Simulation summary

LDA (VWN) gives Ru2FePb (Fm-3m) (remark: doubtful) an electronic density of states near the Fermi level (within about 0.2 eV) of 0.763 states/eV per atom and an electron spin polarization in an energy window around E_F of 30.96 %.

PBE+SOC predicts that niobium(IV) carbide (P-6m2) (lattice fixed to that of MoC) has an electronic density of states near the Fermi level (within about 0.2 eV) of 0.685 states/eV per atom and an average Fermi velocity of 4.252 10⁵ m/s.

DFT-PBEsol gives NiRuCu₂ (I4/mmm) an electronic density of states near the Fermi level (within about 0.2 eV) of 1.182 states/eV per atom, an average Fermi velocity of 1.885 10⁵ m/s, an electron spin polarization in an energy window around E_F of -49.59 %, a G_VRH of 66.56 GPa, a modulus of elasticity (Hill average) of 180.9 GPa and a single-crystal elastic constant C11 of 263.4 GPa.

DFT-PBE gives AlCu₃ (P-6m2) an electronic density of states near the Fermi level (within about 0.2 eV) of 0.219 states/eV per atom and an average Fermi velocity of 8.532 10⁵ m/s.

In the lab, RuO2 (P42/mnm) shows a plasma energy of 5.22 eV (Drude term of Drude-Lorentz fit, bulk) and a plasma energy of 3.16 eV (in the basal plane, reflectivity). DFT-PBEsol predicts that ruthenium oxide (P4₂/mnm) has an electronic density of states near the Fermi level (within about 0.2 eV) of 0.564 states/eV per atom, a Drude plasma energy ħω_p averaged over directions of 3.664 eV, a free-carrier plasma energy in the ab plane of 3.660 eV, a bare c-axis plasma frequency ω_p,c of 3.672 eV, a mean ρ_0 × λ over crystal directions of 11.59 10⁻¹⁶ Ω m² and a (ρλ)_ab of 11.86 10⁻¹⁶ Ω m².

DFT-PBE gives ZnB₄Sn (Pmmm) an electronic density of states near the Fermi level (within about 0.2 eV) of 0.214 states/eV per atom.

DFT (r2SCAN) gives NaIn2 (P63/mmc) an electronic density of states near the Fermi level (within about 0.2 eV) of 0.319 states/eV per atom, a G_VRH of 16.30 GPa, a modulus of elasticity (Hill average) of 41.76 GPa, a single-crystal elastic constant C11 of 73.90 GPa, a single-crystal elastic constant C12 of 22.60 GPa and a single-crystal elastic constant C13 of 17.44 GPa.

DFT (r2SCAN) predicts that NbAlC (P4/nmm) has an electronic density of states near the Fermi level (within about 0.2 eV) of 0.434 states/eV per atom.

PBE+D3 gives a sheet of AuInSe2 (two layers, turned 180°, Au over In) an electronic density of states near the Fermi level (within about 0.2 eV) of 0.134 states/eV per atom.

DFT-PBE gives VMoC (I-4m2) an electronic density of states near the Fermi level (within about 0.2 eV) of 0.749 states/eV per atom.

r²SCAN+rVV10 predicts that Rh (Fm-3m) has an electronic density of states near the Fermi level (within about 0.2 eV) of 1.228 states/eV per atom and an average Fermi velocity of 6.427 10⁵ m/s.

DFT (r2SCAN) gives NbTiMo₂ (Fm-3m) an electronic density of states near the Fermi level (within about 0.2 eV) of 1.099 states/eV per atom, an average Fermi velocity of 5.144 10⁵ m/s, a Drude plasma energy ħω_p averaged over directions of 7.763 eV and a mean ρ_0 × λ over crystal directions of 5.197 10⁻¹⁶ Ω m².

PW91 predicts that AlB2-type scandium diboride (shear strain of +4.5% between the [11-20] and [0001] directions) has an electronic density of states near the Fermi level (within about 0.2 eV) of 0.313 states/eV per atom, an average Fermi velocity of 5.897 10⁵ m/s, a Drude plasma energy ħω_p averaged over directions of 5.503 eV, a mean ρ_0 × λ over crystal directions of 10.05 10⁻¹⁶ Ω m², an energy difference ΔE with respect to the unstrained lattice of 11.46 meV/atom and a τ of 8.156 GPa.

DFT (LDA) gives a (10-10) slab of manganese(II) selenide (P6₃/mmc) (t_film = 9.8 Å) (remark: not the ground state) an electronic density of states near the Fermi level (within about 0.2 eV) of 0.872 states/eV per atom, an electron spin polarization in an energy window around E_F of -6.95 % and a maximum site-projected spin moment of 3.611 Bohr magnetons.

r²SCAN+D3(BJ)-ATM+SOC gives Ti₂NbMoN₄ (Cmmm) an electronic density of states near the Fermi level (within about 0.2 eV) of 0.470 states/eV per atom.

DFT-PBEsol predicts that TiVB₂ (P4/mmm) (lattice fixed to that of TiVC₂) has an electronic density of states near the Fermi level (within about 0.2 eV) of 0.336 states/eV per atom, an average Fermi velocity of 6.393 10⁵ m/s, a Drude plasma energy ħω_p averaged over directions of 6.414 eV, a free-carrier plasma energy in the ab plane of 6.380 eV, a bare c-axis plasma frequency ω_p,c of 6.482 eV and a mean ρ_0 × λ over crystal directions of 7.941 10⁻¹⁶ Ω m².

r²SCAN+rVV10 predicts that SrRh₂Ge₂ (I4/mmm) has an electronic density of states near the Fermi level (within about 0.2 eV) of 0.274 states/eV per atom.

As measured, Ag (Fm-3m) at ambient pressure has a plasma energy of 9.01 eV (Drude fit by eye to infrared optical constants). PBE+D3(BJ) gives elemental silver (Fm-3m) (under 5 GPa) an electronic density of states near the Fermi level (within about 0.2 eV) of 0.256 states/eV per atom, an average Fermi velocity of 14.41 10⁵ m/s, a Drude plasma energy ħω_p averaged over directions of 9.361 eV and a mean ρ_0 × λ over crystal directions of 8.192 10⁻¹⁶ Ω m².

DFT (LDA) predicts that AlCu (P-6m2) has an electronic density of states near the Fermi level (within about 0.2 eV) of 0.234 states/eV per atom, an average Fermi velocity of 8.483 10⁵ m/s, a Drude plasma energy ħω_p averaged over directions of 6.325 eV, a free-carrier plasma energy in the ab plane of 6.296 eV, a bare c-axis plasma frequency ω_p,c of 6.383 eV and a mean ρ_0 × λ over crystal directions of 12.44 10⁻¹⁶ Ω m².

DFT-PBEsol gives VWN2 (P-3m1) an electronic density of states near the Fermi level (within about 0.2 eV) of 0.481 states/eV per atom, an average Fermi velocity of 5.087 10⁵ m/s, a G_VRH of 245.8 GPa, a modulus of elasticity (Hill average) of 606.8 GPa, a single-crystal elastic constant C11 of 631.2 GPa and a single-crystal elastic constant C12 of 249.8 GPa.

r²SCAN+rVV10 gives NaAlSi (P4/nmm) an electronic density of states near the Fermi level (within about 0.2 eV) of 0.103 states/eV per atom.

DFT-PBE gives hexagonal tantalum diboride an electronic density of states near the Fermi level (within about 0.2 eV) of 0.354 states/eV per atom and an average Fermi velocity of 8.467 10⁵ m/s.

DFT (r2SCAN) gives AlWCO (P3m1) (lattice fixed to that of AlWCN) an electronic density of states near the Fermi level (within about 0.2 eV) of 0.521 states/eV per atom, an average Fermi velocity of 2.583 10⁵ m/s, a Drude plasma energy ħω_p averaged over directions of 3.027 eV, a free-carrier plasma energy in the ab plane of 3.399 eV, a bare c-axis plasma frequency ω_p,c of 2.092 eV and a mean ρ_0 × λ over crystal directions of 14.27 10⁻¹⁶ Ω m².

DFT-PBEsol gives B2 HfRu (Pm-3m) an electronic density of states near the Fermi level (within about 0.2 eV) of 0.216 states/eV per atom, a Drude plasma energy ħω_p averaged over directions of 4.411 eV and a mean ρ_0 × λ over crystal directions of 20.78 10⁻¹⁶ Ω m².

In the lab, La (Fm-3m) shows a C11 of 34.5 GPa (fcc, single crystal, 298 K, metastable fcc phase) and a C12 of 20.4 GPa (fcc, single crystal, 298 K, metastable fcc phase). In the lab, La (dhcp, P63/mmc) shows a shear modulus of 14.9 GPa. In the lab, La (hcp, P63/mmc) shows a Young's modulus of 38.4 GPa. DFT (r2SCAN) predicts that fcc lanthanum (Fm-3m) has an electronic density of states near the Fermi level (within about 0.2 eV) of 1.812 states/eV per atom, an average Fermi velocity of 4.133 10⁵ m/s, a G_VRH of 10.35 GPa, a modulus of elasticity (Hill average) of 26.90 GPa, a single-crystal elastic constant C11 of 30.65 GPa and a single-crystal elastic constant C12 of 18.21 GPa.

AM05 gives hexagonal close-packed rhenium an electronic density of states near the Fermi level (within about 0.2 eV) of 0.838 states/eV per atom and an average Fermi velocity of 5.575 10⁵ m/s.

DFT (r2SCAN) predicts that rock-salt TaC (Fm-3m) has an electronic density of states near the Fermi level (within about 0.2 eV) of 0.299 states/eV per atom and an average Fermi velocity of 9.989 10⁵ m/s.

DFT-PBEsol gives cadmium(II) oxide (Fm-3m) (+1.5% (111) biaxial strain, out-of-plane dimension fixed) (remark: doubtful) an electronic density of states near the Fermi level (within about 0.2 eV) of 0.048 states/eV per atom.

DFT (LDA) predicts that IrPtNiAl3 (P4mm) has an electronic density of states near the Fermi level (within about 0.2 eV) of 0.310 states/eV per atom.

DFT (r2SCAN) gives a (110) slab of AgCoAl (I4mm) (t_film = 10.2 Å) an electronic density of states near the Fermi level (within about 0.2 eV) of 0.586 states/eV per atom.

PBEsol+SOC predicts that L12 Pt3Pb (Pm-3m) has an electronic density of states near the Fermi level (within about 0.2 eV) of 0.326 states/eV per atom and an average Fermi velocity of 2.462 10⁵ m/s.

WC predicts that C15 LaPt2 (Fd-3m) has an electronic density of states near the Fermi level (within about 0.2 eV) of 0.402 states/eV per atom.